Calculated properties

UNCl [#129] was studied in rVV10, where its mass density equals 8.706 g/cc, its mean nearest-neighbour (NN) spacing equals 2.571 Å, its cell length a equals 3.914 Å, its length of lattice vector c equals 7.160 Å and its mean distance between the chlorine site and the 4 closest atoms equals 3.152 Å. Measurements on it find a = 3.979, c = 6.811 Å.

Within r2SCAN+rVV10 shifted to the HSE06 gap, ZnMoPoO6 [P21212] is found to have a refractive index along the a axis at 589 nm of 2.30, an index of refraction for b-polarized light (589 nm) of 2.35 and an index of refraction along c at a wavelength of 589 nm of 2.19.

Li2Ni5Si [Pbam] was studied in r2SCAN, where its G equals 67 GPa and its elastic modulus (E) equals 175 GPa.

La2CuAlO6 [R32] was studied in HSE06, where its net magnetic moment μ equals 0.00 μB per atom.

FeCo4 [C2/m] was studied in r2SCAN, where its computed E_gap equals 0.00 eV.

Conduction-band electrons in silver rhodium selenide (AgRhSe2) [#166] was studied in HSE06 + SOC, where its peak thermoelectric power factor per relaxation time at 900 K for a thermopower magnitude of 100 μV/K or more equals 69 ×10¹⁰ W/(m K² s).

Within optB88-vdW, CdSrICl3 [#160] is found to have a bulk modulus K of 21 GPa.

Mn5Si3O12 [#230] was studied in r2SCAN+D3 (remark: D3 may have made this false), where its rigidity modulus μ of the isotropic aggregate equals 47.3 GPa, its isotropic modulus of elasticity E equals 129 GPa and its effective isotropic Poisson ratio equals 0.366.